Simulation summary

According to PET-OMAD-S (machine-learned potential), pyrite-type platinum dibismuthide (PtBi2) in Pa-3, #205 has a lowest optical phonon frequency at Γ (imaginary shown as negative) of 39.55 cm⁻¹, a directionally averaged linear coefficient of thermal expansion (CTE) at 300 K of 10.39 ppm/°C, a Grüneisen constant γ at 300 K of 1.704, a C<sub>p</sub> at 300 K of 74.55 J/(mol K) and a S_298.15 of 141.18 J/(mol K). Measurements on PtBi2 (α) find a linear thermal expansion coefficient of 11 10⁻⁶/K (293 K).
According to DFT-r2SCAN, Au<sub>6</sub>Sc<sub>5</sub>Ca in Immm, #71 has a formation energy relative to the convex hull of 21 meV per atom, a cohesive energy (E<sub>coh</sub>) of 4.40 eV atom⁻¹, a density of states at the Fermi energy of 0.59 per eV per atom, an unrenormalized Sommerfeld coefficient γ<sub>0</sub> of 16.6 mJ/(mol K²), a density ρ of 10.05 g/cc and a ΔH<sub>f</sub> (incl. SOC) of -0.871 eV atom⁻¹.
At the PBEsol+DMFT level, InNi<sub>3</sub> in Pm-3m, #221 (under uniaxial strain of -2.4% in the [001] direction) shows a Sommerfeld coefficient of 26.008 mJ/(mol K²). When InNi3 (P63/mmc) is measured, the Sommerfeld coefficient is 51.6 mJ/(mol K²) (with the phonons' share taken from Ni₃Sn, at a low temperature, from the heat capacity, on a sintered polycrystal).
At the PBEsol+DMFT level, AgPd<sub>8</sub> in I4/mmm, #139 shows a Sommerfeld coefficient of 41.589 mJ/(mol K²).
According to DFT-r2SCAN, Y<sub>3</sub>NdS<sub>6</sub> in P2<sub>1</sub>/m, #11 has an isochoric molar heat capacity at 50 K of 55 J/(mol K), an isochoric molar heat capacity at 100 K of 139 J/(mol K), an isochoric molar heat capacity at 200 K of 210 J/(mol K), an isochoric molar heat capacity at 298 K of 230 J/(mol K), an isochoric molar heat capacity at 600 K of 244 J/(mol K) and an isochoric molar heat capacity at 1000 K of 248 J/(mol K).
According to r²SCAN+rVV10, GaBaSb in P3m1, #156 has an isochoric molar heat capacity at 50 K of 38.4 J/(mol K), an isochoric molar heat capacity at 100 K of 60.9 J/(mol K), an isochoric molar heat capacity at 200 K of 70.8 J/(mol K), an isochoric molar heat capacity at 298 K of 72.9 J/(mol K), an isochoric molar heat capacity at 600 K of 74.4 J/(mol K) and an isochoric molar heat capacity at 1000 K of 74.7 J/(mol K).
According to PBEsol+DMFT, AuV in P4/mmm, #123 (under uniaxial strain of -1.5% in the [001] direction) has a Sommerfeld coefficient of 14.770 mJ/(mol K²).
At the r²SCAN+rVV10 level, MgCa<sub>5</sub>Te<sub>6</sub> in C2/m, #12 shows an isochoric molar heat capacity at 50 K of 126 J/(mol K), an isochoric molar heat capacity at 100 K of 226 J/(mol K), an isochoric molar heat capacity at 200 K of 277 J/(mol K), an isochoric molar heat capacity at 298 K of 289 J/(mol K), an isochoric molar heat capacity at 600 K of 296 J/(mol K) and an isochoric molar heat capacity at 1000 K of 299 J/(mol K).
According to DFT-r2SCAN, YRhIn in Pnma has a formation energy relative to the convex hull of 0.0 meV per atom, a cohesive energy (E<sub>coh</sub>) of 4.83 eV atom⁻¹, a density of states at the Fermi energy of 0.51 per eV per atom, an unrenormalized Sommerfeld coefficient γ<sub>0</sub> of 3.57 mJ/(mol K²) and a density ρ of 8.03 g/cc.
At the DFT-r2SCAN level, the Au<sub>8</sub>Al<sub>3</sub> IMC shows a volume change vs. the unreacted elements of -1.98 %, an enthalpy of formation of -288 kJ/mol and an energy relative to competing phases of -2.1 kJ/mol.
At the DFT-r2SCAN level, Al<sub>4</sub>Au<sub>5</sub>Cu in Immm, #71 shows a formation energy relative to the convex hull of 79 meV per atom, a cohesive energy (E<sub>coh</sub>) of 3.81 eV atom⁻¹, a density of states at the Fermi energy of 0.23 per eV per atom, an unrenormalized Sommerfeld coefficient γ<sub>0</sub> of 5.4 mJ/(mol K²), a density ρ of 11.51 g/cc and a ΔH<sub>f</sub> (incl. SOC) of -0.296 eV atom⁻¹.
According to DFT-r2SCAN, AlY<sub>4</sub>SeS<sub>2</sub> in P2/m, #10 has a formation energy relative to the convex hull of 74 meV per atom, a cohesive energy (E<sub>coh</sub>) of 5.27 eV atom⁻¹, a density of states at the Fermi energy of 0.37 per eV per atom, an unrenormalized Sommerfeld coefficient γ<sub>0</sub> of 6.96 mJ/(mol K²) and a density ρ of 4.66 g/cc.
At the r²SCAN, harmonic, at constant volume level, ZnNi<sub>3</sub>Si<sub>2</sub> in P6/mmm, #191 (element: Zn) shows an isochoric heat capacity at 298 K from r2SCAN harmonic lattice dynamics of 133.2 J/(mol K).
According to r²SCAN+rVV10, VSe4At in C2/c has a formation energy relative to the convex hull of 16 meV per atom, a density of states at the Fermi energy of 0.18 per eV per atom, an unrenormalized Sommerfeld coefficient γ<sub>0</sub> of 2.58 mJ/(mol K²), a density ρ of 5.66 g/cc and a ΔH<sub>f</sub> (incl. SOC) of -0.415 eV atom⁻¹.
According to DFT-r2SCAN, Nb<sub>4</sub>TaTi<sub>3</sub> in Immm, #71 has a formation energy relative to the convex hull of 44 meV per atom, a cohesive energy (E<sub>coh</sub>) of 5.93 eV atom⁻¹, a density of states at the Fermi energy of 1.38 per eV per atom, an unrenormalized Sommerfeld coefficient γ<sub>0</sub> of 26.08 mJ/(mol K²), a density ρ of 8.15 g/cc and a ΔH<sub>f</sub> (incl. SOC) of 0.040 eV atom⁻¹.
According to DFT-r2SCAN, SnAgLa in P-6m2, #187 has a formation energy relative to the convex hull of 73 meV per atom, a cohesive energy (E<sub>coh</sub>) of 4.00 eV atom⁻¹, a density of states at the Fermi energy of 0.60 per eV per atom, an unrenormalized Sommerfeld coefficient γ<sub>0</sub> of 4.26 mJ/(mol K²), a density ρ of 7.56 g/cc and a ΔH<sub>f</sub> (incl. SOC) of -0.651 eV atom⁻¹.
According to PBEsol+DMFT, Ti<sub>2</sub>Ta<sub>2</sub>GeSi in P4mm, #99 has a Sommerfeld coefficient of 9.102 mJ/(mol K²).
At the PBEsol+DMFT level, Mn<sub>2</sub>Cr<sub>4</sub>CAs in P-3m1, #164 shows a Sommerfeld coefficient of 24.736 mJ/(mol K²).
According to PBEsol+DMFT, Rh<sub>3</sub>CaSiGe in P-6m2, #187 has a Sommerfeld coefficient of 5.544 mJ/(mol K²).
According to DFT-r2SCAN, ZrGe in Cmcm has a lowest optical phonon frequency at Γ (imaginary shown as negative) of 102.5 cm⁻¹, a directionally averaged linear coefficient of thermal expansion (CTE) at 300 K of 9.834 ppm/°C, a Grüneisen constant γ at 300 K of 1.836, a C<sub>p</sub> at 300 K of 48.08 J/(mol K) and a S_298.15 of 62.96 J/(mol K).
At the DFT-r2SCAN level, IrSiTe in P21/c shows a lattice vibrational entropy at 50 K of 6.3 J/(mol K), a lattice vibrational entropy at 100 K of 25.2 J/(mol K), a lattice vibrational entropy at 200 K of 60.0 J/(mol K), a lattice vibrational entropy at 298 K of 85.8 J/(mol K), a lattice vibrational entropy at 600 K of 135.0 J/(mol K) and a lattice vibrational entropy at 1000 K of 172.5 J/(mol K).
According to r²SCAN+U, ZrFeSr<sub>2</sub>O<sub>6</sub> in P4/mmm, #123 has a formation energy relative to the convex hull of 52 meV per atom, a density of states at the Fermi energy of 0.06 per eV per atom, an unrenormalized Sommerfeld coefficient γ<sub>0</sub> of 1.5 mJ/(mol K²) and a density ρ of 5.37 g/cc.
According to PBEsol+DMFT, ordered MnAl<sub>1.5</sub>In<sub>0.5</sub> in Fmmm, #69 has a Sommerfeld coefficient of 43.17 mJ/(mol K²).
According to PBEsol+DMFT, V<sub>2</sub>CrCN<sub>2</sub> in Fmmm, #69 has a Sommerfeld coefficient of 19.920 mJ/(mol K²).
At the PBEsol+DMFT level, In<sub>2</sub>AlMnBa in P4/mmm, #123 shows a Sommerfeld coefficient of 7.545 mJ/(mol K²).
At the PBEsol+DMFT level, VSe2 in P-3m1 shows a Sommerfeld coefficient of 9.561 mJ/(mol K²).
At the DFT-r2SCAN level, AgCo<sub>2</sub>La<sub>2</sub> in Cmmm, #65 shows a formation energy relative to the convex hull of 49 meV per atom, a cohesive energy (E<sub>coh</sub>) of 4.12 eV atom⁻¹, a density of states at the Fermi energy of 0.54 per eV per atom, an unrenormalized Sommerfeld coefficient γ<sub>0</sub> of 6.35 mJ/(mol K²) and a density ρ of 7.36 g/cc.
At the DFT-r2SCAN level, Ru<sub>2</sub>LaP<sub>2</sub> in I4/mmm, #139 shows a superconducting pairing gap of 0.50 meV, a spread in the pairing gap Δ of 89 %, a superconducting London penetration depth of 58 nm, a coherence length ξ of 120 nm, an electronic specific heat coefficient γ including electron-phonon enhancement of 11 mJ/(K² mol of formula units) and a DOS at E<sub>F</sub> summed over both spin channels of 0.55 per eV per atom. In the lab, it shows a Sommerfeld coefficient of 11.5 mJ/(mol K²) (by heat capacity, on single crystals).
At the DFT-r2SCAN level, Ba2LuTcO6 in Fm-3m shows a formation energy relative to the convex hull of 0.0 meV per atom, a cohesive energy (E<sub>coh</sub>) of 6.08 eV atom⁻¹, a density of states at the Fermi energy of 0.49 per eV per atom, an unrenormalized Sommerfeld coefficient γ<sub>0</sub> of 11.5 mJ/(mol K²) and a density ρ of 7.48 g/cc.
According to r²SCAN+rVV10, amorphous 22B<sub>2</sub>O<sub>3</sub>·41.5GeO<sub>2</sub>·36.6SiO<sub>2</sub> (remark: a learned potential made the glass) has a vibrational entropy at 300 K of 1.91 k_B per atom and a ZPE of 104 meV per atom.
At the PBEsol+DMFT level, VRh in Cmmm shows a Sommerfeld coefficient of 6.010 mJ/(mol K²).
At the DFT-r2SCAN level, GaPt<sub>3</sub>Pd<sub>2</sub> in C2/m, #12 shows a formation energy relative to the convex hull of 70 meV per atom, a cohesive energy (E<sub>coh</sub>) of 4.95 eV atom⁻¹, a density of states at the Fermi energy of 0.98 per eV per atom, an unrenormalized Sommerfeld coefficient γ<sub>0</sub> of 13.86 mJ/(mol K²), a density ρ of 16.03 g/cc and a ΔH<sub>f</sub> (incl. SOC) of -0.259 eV atom⁻¹.